First-principles data

r2SCAN meta-GGA gives a (001)-oriented surface of Fe5Ni7 [No. 12] (terminated by Fe2Ni over FeNi2 and, on the other side, terminated by FeNi2 over FeNi2 and FeNi2) a surface energy averaged over both terminations of 2.50 J/m² and an average isotropic surface stress (positive = tensile) of 2.5 N/m. r2SCAN meta-GGA predicts that Sr3Zn4Ge4 [No. 71] has a ρλ product along the least favorable axis of 181 ×10⁻¹⁶ Ω m². DFT (PBEsol) predicts that Hf5Nb3 [No. 51] has a net spin moment of 0.00 Bohr magnetons per atom. r2SCAN meta-GGA predicts that Mg2BeAl3 [P63/mmc] has a net spin moment of 0.00 Bohr magnetons per atom. Experimentally, unstrained HfO2 (P21/c) has a highest zone-centre phonon of 773 cm⁻¹ (Raman scattering). DFT (PBEsol) gives hafnium dioxide [No. 29] (applied [100]–[010] shear of +1.2%) (remark: without LO-TO splitting) a highest-frequency Γ mode without LO–TO splitting of 726 cm⁻¹. r2SCAN meta-GGA predicts that the 193Ir Mössbauer effect in Y2CoIr3Si4 [No. 115] has a site-averaged isomer shift δIS (rel. to Ir metal) of 1.19 mm/s. r2SCAN with HSE06 band edges gives an Al_Ge center in LiGeBO4 [No. 82] (remark: further charges may be stable) a trap level Et − Ev (1-/0) of 2.26 eV and a trap depth Ec − Et (1-/0) of 4.53 eV. When B (amorphous) is measured, the formation enthalpy is 0.9 kcal/mol (298.15 K, relative to beta crystalline boron). r2SCAN meta-GGA gives elemental boron [No. 166] an E_form of 0.18 eV/atom. r2SCAN+rVV10 predicts that Cs3Rb2KAs2 [P3m1] has an average Bader volume per Cs atom of 43.4 Å³, an average Bader volume per Rb atom of 34.2 Å³, an average Bader volume per K atom of 27.3 Å³ and an average Bader volume per As atom of 59.7 Å³. r2SCAN meta-GGA predicts that a Fe_Co^{×} center (next to 4 Fe, 5 Ni and 3 Pt) in Fe3Co2Pt3Ni4 [No. 6] (24-atom supercell, elemental reference states) (remark: doubtful: it includes the strain energy of another functional's geometry) has an E_f of 0.03 eV. DFT (PBEsol) predicts that CrFe4Ni [F-43m] (remark: doubtful) has a lowest optical-branch frequency at the BZ center (negative for an imaginary mode) of 95.51 cm⁻¹. r2SCAN meta-GGA predicts that Zr3CoRu2 [No. 123] has a d(log moment)/d(log volume) of 1.69 and a bulk modulus B of 168 GPa. r2SCAN meta-GGA predicts that Ti3Fe3BeSi2 [No. 189] has a net spin moment of 0.00 Bohr magnetons per atom. r2SCAN+rVV10 gives Tl2MnSb2Se6 [No. 12] an average volume per atom of 27.3 Å³ per atom. r2SCAN meta-GGA predicts that amorphous B-Mo-W-Si (34 at.% Mo, 16 at.% W and 10 at.% Si, balance B) (remark: a learned potential made the glass) has a Kubo–Greenwood ρdc at 300 K of 172 micro-ohm cm. r2SCAN+rVV10 shifted to the HSE06 gap gives Hf(SeO3)2 [R3] a n(E ⊥ c) at 589 nm of 1.94 and a refractive index along the c axis at 589 nm of 1.79. As measured, NaI (Fm-3m) has a = 6.47 Å (298 K). DFT (PBEsol) gives rock-salt sodium iodide an a-axis lattice constant of 6.405 Å. r2SCAN meta-GGA predicts that LaMgNiAl [No. 38] has an average volume per atom of 20.5 Å³ per atom. r2SCAN+rVV10 predicts that HgNpSnCl6 [No. 149] has an E above hull of 173 meV atom⁻¹, a crystal binding energy relative to isolated atoms of 3.41 eV/atom, a density of 3.90 g cm⁻³ and a ΔEf with SOC of -1.505 eV/atom. r2SCAN meta-GGA predicts that LaCuGe3 [No. 10] has an average volume per atom of 20.1 Å³ per atom. r2SCAN meta-GGA predicts that SrIr2GaGe [P4/nmm] has a G-modulus of 54.1 GPa, a modulus of elasticity of 143 GPa, a Poisson's ratio σ of 0.32, a density of 10.9 g cm⁻³, a bulk modulus B of 135 GPa and an elastic anisotropy index Aᵁ of 0.10. rVV10 gives Sn4Se3S3 [No. 10] an E_form of -0.43 eV/atom. r2SCAN+rVV10 gives KNa2AgCl4 [No. 63] an average volume per atom of 24.5 Å³ per atom. r2SCAN meta-GGA predicts that NbRuSi [No. 62] (remark: metallic, and in good metals electrons carry most of the heat) has a K/G of 2.26, a vl of 6.79 km/s, a shear wave velocity of 3.58 km/s, a Debye velocity of 4.01 km/s, a TD of 487 K and a glass limit of κ_lat of 1.3 W/mK.